Calculated properties

Task: estimate the HSE06 result for Ca3Ga3Ge2TaO14 (P321, No. 150).
Answer: E_f -2.44 eV atom⁻¹

Task: estimate the r2SCAN+rVV10 result for K4AuOBr (Cmcm).
Answer: average volume per atom 30.6 A^3/atom

Q: What does r2SCAN+D3(BJ) give for CaAt2 (P-3m1) (+3% biaxial strain in the (0001) plane, other dimensions held)?
A: The direction-averaged hole mass m_h (harmonic mean) is 0.613 m_0, the strain energy is 8.367 meV atom⁻¹ and the avg. in-plane stress (+ = tension) is 0.988 GPa.

Task: estimate the r²SCAN result for MgWO4 (P2/c).
Answer: electron DOS mass m_de 3.5 m_0, 300 K effective density of conduction-band states N_C 1.6e+20 per cm³, energy distance from the lowest conduction band to the next 0.58 eV, hole mass 2.7 m_0, density of states effective mass of holes 2.5 m_0 and effective density of states at the valence band edge at room temperature 1e+20 per cm³

Q: What does revPBE+D3 give for delafossite copper indium oxide (R-3m, No. 166) (remark: without LO-TO splitting)?
A: The highest phonon wavenumber at q = 0 (without LO–TO splitting) is 644 cm^-1.
In experiments on it, the highest zone-centre phonon is 678 cm⁻¹ (3-layer polytype, powder, Raman).

Task: estimate the r2SCAN+rVV10 with HSE06 band edges result for As on S's site in beta-GaS (P63/mmc).
Answer: ZPL (e⁻ capture at q = 0) 1.88 eV, Franck–Condon relaxation energy on electron trapping by the 0 charge state 0.26 eV, mean phonon energy E_ph for capture of an electron by the 0 charge state 25 meV, Huang–Rhys factor (lower bound) for electron capture in the 0 charge state 10.3, classical NMP barrier (e⁻ capture, initial charge state 0) 2.60 eV and peak photon energy emitted if electron capture by the 0 charge state is radiative 1.63 eV

Task: estimate the r²SCAN result for Pt4InP (P4/mmm) (remark: metallic, and in good metals electrons carry most of the heat).
Answer: ratio of bulk to shear moduli (K/G) 3.57, v_l 4.10 km/s, transverse sound velocity 1.85 km/s, average sound velocity 2.09 km/s, Debye temperature θ_D 240 K and theoretical minimum κ_L 0.65 W/m-K

Q: What does r2SCAN+rVV10 with HSE06 band edges give for v_Al in Cu2InAlTe4 (I-4, No. 82)?
A: The no. of unpaired electrons for defect charge 0 is 1, the no. of unpaired electrons for defect charge -1 is 0.00, the no. of unpaired electrons for defect charge -2 is 1 and the no. of unpaired electrons for defect charge -3 is 0.00.

Task: estimate the HSE06 result for gamma-cobalt metavanadate.
Answer: E_f -2.20 eV atom⁻¹

Task: estimate the r²SCAN result for amorphous HfO2–Al2O3 (96.4 mol% HfO2, 3.6 mol% Al2O3) (remark: a learned potential made the glass).
Answer: ε_s 19.273

Task: estimate the r²SCAN result for ScRh5In4 (P4/mmm, No. 123).
Answer: E_f -0.65 eV atom⁻¹

Task: estimate the r2SCAN with HSE06 band edges result for interstitial H in LaBiCu2O2Se2 (P4mm) (in the growth that favours it most).
Answer: formation energy at the VBM for charge state +1 0.65 eV, formation energy at the VBM for charge state 0 1.66 eV and formation energy at the VBM for charge state -1 3.08 eV